First-principles data

We ran r2SCAN+rVV10 on ordered TaGaOBr0.5Cl3.5 [P1, #1] and found that its calculated band gap is 1.94 eV.
We ran HSE12s on K2PbSnP2 [P3m1] and found that its calculated band gap is 1.04 eV.
When C7H6CoN4 [C2/c, #15] is calculated with DFT-HSE06, the calculated band gap is 4.12 eV.
When RhPdPt [Pmmn] is calculated with DFT-r2SCAN, the calculated band gap is 0.00 eV.
In experiments on unstrained ZnSiP2 (I-42d), the band gap is 2.07 eV (experimental pseudodirect gap quoted from Landolt-Börnstein). We ran DFT-PBEsol on chalcopyrite-type zinc silicon phosphide (+0.8% uniaxial strain along [100]) and found that its calculated band gap is 1.13 eV.
When Ba3Fe10O20Sn [C2/m, #12] is calculated with DFT-HSE06, the calculated band gap is 3.80 eV.
As measured, AgCl (Fm-3m) has a band gap of 3.2 eV (indirect). We ran HSE06 with spin-orbit coupling on chlorargyrite (silver chloride) (on the r2SCAN structure) and found that its calculated band gap is 2.38 eV.
We ran DFT-HSE06 on KRb5Au2Br4 [C2/m] and found that its calculated band gap is 3.78 eV.
When Cd2Cs2O3 [C2/m, #12] is calculated with r2SCANh, the calculated band gap is 2.06 eV.
When AuCuSc2Sn2 [Pm, #6] is calculated with DFT-r2SCAN, the calculated band gap is 0.00 eV.
When the ordered Cd0.5Hg0.5S0.5Se0.5 (11-20) surface [P3m1, #156] (10.6 Å film) is calculated with HSEsol, the calculated band gap is 1.73 eV.
When ordered Hg0.25Cd0.75S [Pmn2_1, #31] is calculated with GW (G0W0 from r2SCAN), the calculated band gap is 1.90 eV.
When ordered BaTeSe0.5S0.5 [P1, #1] is calculated with MS0, the calculated band gap is 0.32 eV.
We ran r2SCAN+U on CrCu2F9Tl3 [C2/m, #12] and found that its calculated band gap is 0.00 eV.
When H4B2O4 [P21/c] is calculated with optB86b-vdW, the calculated band gap is 4.66 eV.
We ran DFT-HSE06 on C18H10Cl2N2O4 [P2_1/c, #14] and found that its calculated band gap is 1.79 eV.
When BrCsI2Pb [Pnma, #62] is calculated with B3LYP, the calculated band gap is 3.00 eV.
When Pt3Cd [P4/mmm] (on the lattice of Pt3Au) is calculated with DFT (LDA), the calculated band gap is 0.00 eV.
When BrCl2Ir [C2/m, #12] is calculated with r2SCAN+rVV10, the calculated band gap is 1.88 eV.
Experiment gives unstrained TiGe2 (Fddd) a band gap of 0 eV (metallic, no gap). We ran HISS+SOC on C54 TiGe2 [Fddd] (+3% uniaxial strain along [100]) and found that its calculated band gap is 0.00 eV.
We ran DFT-HSE06 on C8H14O8 [P-1, #2] and found that its calculated band gap is 6.83 eV.
In the lab, unstrained AgInSe2 (chalcopyrite, I-42d) shows a band gap of 1.24 eV (300 K). When tetragonal silver indium selenide (+1.5% biaxial strain in the (110) plane) is calculated with r2SCANh, the calculated band gap is 0.98 eV.
We ran DFT-HSE06 on Ce2La3N6U [C2/m, #12] and found that its calculated band gap is 0.00 eV.
We ran DFT (LDA) on CF5NS2 [P-1] (at 1 GPa) and found that its calculated band gap is 3.02 eV.
When LuS4Te2Y3 [P1, #1] (C2 order) is calculated with DFT-HSE06, the calculated band gap is 2.59 eV.
When Be7O11Si2 [P2_1, #4] is calculated with DFT-HSE06, the calculated band gap is 8.06 eV.
We ran DFT-HSE06 on Ag2Br7Cs3 [I4/mmm, #139] and found that its calculated band gap is 0.00 eV.
When Cu2Ru [I4/mmm, #139] is calculated with DFT-HSE06, the calculated band gap is 0.00 eV.
When Ra2MgF6 [I4/mmm] is calculated with DFT-r2SCAN, the calculated band gap is 7.37 eV.
As measured, CsNiI3 (P63/mmc) has an optical gap of 1.47 eV (powder, diffuse reflectance). We ran DFT-HSE06 on CsNiI3 [P63/mmc] and found that its calculated band gap is 2.59 eV.
In the lab, MnO2 (pyrolusite, P42/mnm) shows a band gap of 0.25 eV. When manganese dioxide [R-3m, #166] is calculated with DFT-HSE06, the calculated band gap is 3.32 eV.
When Cs2O12Te3Zr [R-3m, #166] is calculated with DFT-r2SCAN, the calculated band gap is 2.48 eV.